Calculated properties

Crystal	Space group	Functional	Result	observed
LiF	-	PBEsol+D3(BJ)	volume 8 Å³/atom	volume = 8.17 Å³/atom (diffraction)
K5Hg3F12	P-62m	r2SCAN meta-GGA	nearest neighbours (Hg–F) 2.15 Å; nearest neighbours (K–F) 2.57 Å	-
Np2AsH2Se	P-3m1	r2SCAN meta-GGA	site moments (Np) 3.05 μB; site moments (As) -0.22 μB; site moments (Se) -0.07 μB	-
Fe4Pd5Au	P4/mmm	r2SCAN meta-GGA	sizes of spin moments (with spin-orbit coupling, Fe) 3.30 μB; sizes of spin moments (with spin-orbit coupling, Pd) 0.34 μB; net spin moment (with spin-orbit coupling) 14.33 μB per formula unit	-
FeIn(AsO4)2	I-4m2	r²SCAN+U	field gradient Vzz (Fe) 0.54 ×10²¹ V/m²; field gradient's asymmetry (Fe) 0.02; field gradient Vzz (In) 4.73 ×10²¹ V/m²; field gradient's asymmetry (In) 0.00; quadrupole coupling size (In) 88.4 MHz; highest NQR line (In) 14.7 MHz	-
Sr3CrSbO7	I4mm	r²SCAN+U	log moment slope with log volume 0.18; hydrostatic bulk modulus 131 GPa	-
Y3CdN	P4/mmm	PET-OMat-S (machine-learned potential)	elastic constant C44 49.37 GPa; highest zone-centre vibration of the computed cell 378.1 cm⁻¹; Poisson's ratio (Hill average) 0.259; longitudinal speed of sound in a polycrystal 4.462 km/s; transverse speed of sound in a polycrystal 2.546 km/s; elastic Debye temperature 298.6 K	-
ordered KHg0.5Zn0.5Br3	R3	HSE06 hybrid DFT	calculated least direct gap 3.23 eV; calculated band gap with spin-orbit coupling 3.10 eV; calculated least direct gap with spin-orbit coupling 3.10 eV	-